Task: estimate the HSE06, on the structure from r2SCAN+U result for Mn2HgCuO6 (space group C2/m, No. 12).
Answer: ε_inf 4.87

Q: What does DFT (r2SCAN) give for marcasite FeS2 (space group Pnnm)?
A: The ε_inf is 15.3, the phonon contribution to the static permittivity is 3.39, the refractive index n is 3.91, the n_max − n_min is 0.357, the sub-bandgap reflectance is 0.351 and the electronic dipole polarizability is 7.98 Å³ per formula unit.
When FeS2 (Pa-3) is measured, the electronic permittivity is 21.32 (infrared reflectivity oscillator fit) and the refractive index is 3.07.

Task: estimate the hybrid DFT (HSE06) result for Fe3B7O13I (space group R3c, No. 161).
Answer: ε_inf 3.47, refractive index n 1.86, n_max − n_min 0.008, sub-bandgap reflectance 0.091 and electronic dipole polarizability 24.9 Å³ per formula unit
Measurements on Fe3B7O13I (boracite) find a size of the birefringence of 0.002 (single crystal, 298 K, switchable, sign reverses on 180° ferroelectric switching, light along polar axis).

Q: What does r2SCAN and r2SCAN+rVV10 give for BaK4Br6 (space group Cmcm, No. 63)?
A: The ε_inf is 2.67, the refractive index n is 1.63, the n_max − n_min is 0.026, the sub-bandgap reflectance is 0.058, the electronic dipole polarizability is 33.3 Å³ per formula unit and the maximum polar-mode LO frequency ω_LO is 174 cm^-1.

Task: estimate the hybrid DFT (HSE06) result for InGeNbO6 (space group P42nm, No. 102).
Answer: ε_inf 4.53, refractive index n 2.13, n_max − n_min 0.087, sub-bandgap reflectance 0.130 and electronic dipole polarizability 13.1 Å³ per formula unit

Task: estimate the hybrid DFT (HSE06) result for FeNaP2O6F2 (space group P21/c, No. 14).
Answer: ε_inf 2.64, refractive index n 1.63, n_max − n_min 0.023, sub-bandgap reflectance 0.057 and electronic dipole polarizability 12.5 Å³ per formula unit

Task: estimate the DFT (r2SCAN) result for TlCuZrS3 (space group Cmcm).
Answer: ε_inf 9.35, phonon contribution to the static permittivity 32.5, refractive index n 3.06, n_max − n_min 0.468, sub-bandgap reflectance 0.257 and electronic dipole polarizability 22.9 Å³ per formula unit

Task: estimate the r2SCAN+U and HSE06 result for TlFeO3 (space group Pnma).
Answer: ε_inf 6.56, phonon contribution to the static permittivity 48.5, refractive index n 2.56, n_max − n_min 0.088, sub-bandgap reflectance 0.192 and electronic dipole polarizability 8.87 Å³ per formula unit

Task: estimate the hybrid DFT (HSE06) result for NaScS2 (space group R-3m).
Answer: ε_inf 5.13, refractive index n 2.27, n_max − n_min 0.340, sub-bandgap reflectance 0.150 and electronic dipole polarizability 11.1 Å³ per formula unit

Q: What does hybrid DFT (HSE06) give for K2SnCl4·H2O (space group Pnma)?
A: The ε_inf is 2.84, the refractive index n is 1.69, the n_max − n_min is 0.084, the sub-bandgap reflectance is 0.065 and the electronic dipole polarizability is 20.7 Å³ per formula unit.

Q: What does r2SCAN and r2SCAN+rVV10 give for ZnInGaSe3S (space group P1)?
A: The ε_inf is 6.41, the phonon contribution to the static permittivity is 3.25, the refractive index n is 2.53, the n_max − n_min is 0.031, the sub-bandgap reflectance is 0.188 and the electronic dipole polarizability is 26.5 Å³ per formula unit.

Task: estimate the DFT (r2SCAN) result for Sc6Ca2SrO12 (space group P-3, No. 147) (remark: has imaginary modes).
Answer: ε_inf 4.20, refractive index n 2.05, n_max − n_min 0.047, sub-bandgap reflectance 0.118, electronic dipole polarizability 31.3 Å³ per formula unit and maximum polar-mode LO frequency ω_LO 676 cm^-1

Task: estimate the hybrid DFT (HSE06) result for MnNaSb (space group P4/nmm, No. 129).
Answer: ε_inf 8.44, refractive index n 2.91, n_max − n_min 0.387, sub-bandgap reflectance 0.238 and electronic dipole polarizability 12.6 Å³ per formula unit

Q: What does DFT (r2SCAN) give for RbZr2P3O12 (space group R-3c, No. 167)?
A: The ε_inf is 2.89, the phonon contribution to the static permittivity is 6.74, the refractive index n is 1.70, the n_max − n_min is 0.031, the sub-bandgap reflectance is 0.067 and the electronic dipole polarizability is 24.7 Å³ per formula unit.

Q: What does hybrid DFT (HSE06) give for GeO2 (space group Pna21)?
A: The ε_inf is 2.59, the refractive index n is 1.61, the n_max − n_min is 0.008, the sub-bandgap reflectance is 0.054 and the electronic dipole polarizability is 3.82 Å³ per formula unit.
When GeO2 (P42/mnm) is measured, the electronic permittivity is 4.1 (in the basal plane). When GeO2 (amorphous) is measured, the refractive index is 1.608 (at 589 nm, 293 K). When GeO2 (hexagonal, P3121) is measured, the size of the birefringence is 0.04.

Task: estimate the DFT (r2SCAN) result for TiGeF6 (space group Cc, No. 9).
Answer: ε_inf 2.59, min ω_opt(Γ) 19 cm^-1, highest Γ-point phonon frequency including LO–TO splitting 759 cm^-1 and mean wavenumber of the polar vibrational modes 59 cm^-1

Task: estimate the hybrid DFT (HSE06) result for Th2N2S (space group P-3m1, No. 164).
Answer: ε_inf 6.67, refractive index n 2.58, n_max − n_min 0.002, sub-bandgap reflectance 0.195 and electronic dipole polarizability 15.2 Å³ per formula unit

Task: estimate the hybrid DFT (HSE06) result for EuCl3 (space group P21/m, No. 11).
Answer: ε_inf 3.93, refractive index n 1.98, n_max − n_min 0.116, sub-bandgap reflectance 0.108 and electronic dipole polarizability 11.6 Å³ per formula unit

Q: What does PBE0 give for ZnLuRbF6 (space group Imma, No. 74)?
A: The ε_inf is 1.93, the min ω_opt(Γ) is -33 cm^-1 and the highest Γ-point phonon frequency including LO–TO splitting is 542 cm^-1.

Q: What does r2SCAN0 give for chalcopyrite GaCuS2?
A: The ε_inf is 5.96.
As measured, GaCuS2 (I-42d) has an electronic permittivity of 6.15 (298 K).

Q: What does PBEsol+U give for alpha-MnTe (space group P63/mmc, No. 194)?
A: The ε_inf is 12.2, the phonon contribution to the static permittivity is 11.0, the refractive index n is 3.50, the n_max − n_min is 0.069, the sub-bandgap reflectance is 0.308 and the electronic dipole polarizability is 9.34 Å³ per formula unit.
Experimentally, it has an electronic permittivity of 11.5 (hexagonal, single crystal, 300 K, unpolarised light, Kramers-Kronig of IR reflectance) and a refractive index of 3.26 (at 589 nm).

Task: estimate the hybrid DFT (HSE06) result for Ca2BiSbO6 (space group R-3).
Answer: ε_inf 4.29, refractive index n 2.07, n_max − n_min 0.092, sub-bandgap reflectance 0.121 and electronic dipole polarizability 17.6 Å³ per formula unit

Task: estimate the hybrid DFT (HSE06) result for ZnCrO5P (space group C2/c, No. 15).
Answer: ε_inf 3.39, refractive index n 1.84, n_max − n_min 0.145, sub-bandgap reflectance 0.088 and electronic dipole polarizability 9.53 Å³ per formula unit

Q: What does hybrid DFT (HSE06) give for orthorhombic ZnSnN2 (space group Pna21)?
A: The ε_inf is 6.25, the refractive index n is 2.50, the n_max − n_min is 0.053, the sub-bandgap reflectance is 0.184 and the electronic dipole polarizability is 8.19 Å³ per formula unit.

Q: What does DFT (r2SCAN) give for Cu2YLaO2Te2 (space group P4mm, No. 99)?
A: The ε_inf is 8.06, the phonon contribution to the static permittivity is 11.3, the refractive index n is 2.84, the n_max − n_min is 0.208, the sub-bandgap reflectance is 0.230 and the electronic dipole polarizability is 26.2 Å³ per formula unit.

Q: What does hybrid DFT (HSE06) give for PKU-5 (Al4B6O15)?
A: The ε_inf is 2.55, the refractive index n is 1.60, the n_max − n_min is 0.061, the sub-bandgap reflectance is 0.053 and the electronic dipole polarizability is 19.9 Å³ per formula unit.

Task: estimate the hybrid DFT (HSE06) result for TiHfO4 (space group P2/c, No. 13).
Answer: ε_inf 5.02, refractive index n 2.24, n_max − n_min 0.138, sub-bandgap reflectance 0.147 and electronic dipole polarizability 8.59 Å³ per formula unit
Measurements on TiHfO4 (orthorhombic, Pbcn) find a refractive index of 2.2 (film, at 550 nm, annealed, XPS Hf:Ti 0.38:0.62).

Task: estimate the hybrid DFT (HSE06) result for TiYF6 (space group Immm, No. 71).
Answer: ε_inf 1.98, refractive index n 1.41, n_max − n_min 0.002, sub-bandgap reflectance 0.029 and electronic dipole polarizability 8.41 Å³ per formula unit

Q: What does hybrid DFT (HSE06) give for Au2PtMgO4 (space group P2/m, No. 10)?
A: The ε_inf is 8.05, the refractive index n is 2.84, the n_max − n_min is 0.415, the sub-bandgap reflectance is 0.229 and the electronic dipole polarizability is 17.1 Å³ per formula unit.

Task: estimate the hybrid DFT (HSE06) result for MnNaAsO4 (space group Pnma, No. 62).
Answer: ε_inf 2.93, refractive index n 1.71, n_max − n_min 0.015, sub-bandgap reflectance 0.069 and electronic dipole polarizability 8.35 Å³ per formula unit

Task: estimate the hybrid DFT (HSE06) result for W2O11P2 (space group Pnma, No. 62).
Answer: ε_inf 3.36, refractive index n 1.83, n_max − n_min 0.066, sub-bandgap reflectance 0.086 and electronic dipole polarizability 20.9 Å³ per formula unit

Task: estimate the r2SCAN+U and HSE06 result for TiIn2MnO6 (space group R3, No. 146).
Answer: ε_inf 4.63, phonon contribution to the static permittivity 13.1, refractive index n 2.15, n_max − n_min 0.081, sub-bandgap reflectance 0.133 and electronic dipole polarizability 15.5 Å³ per formula unit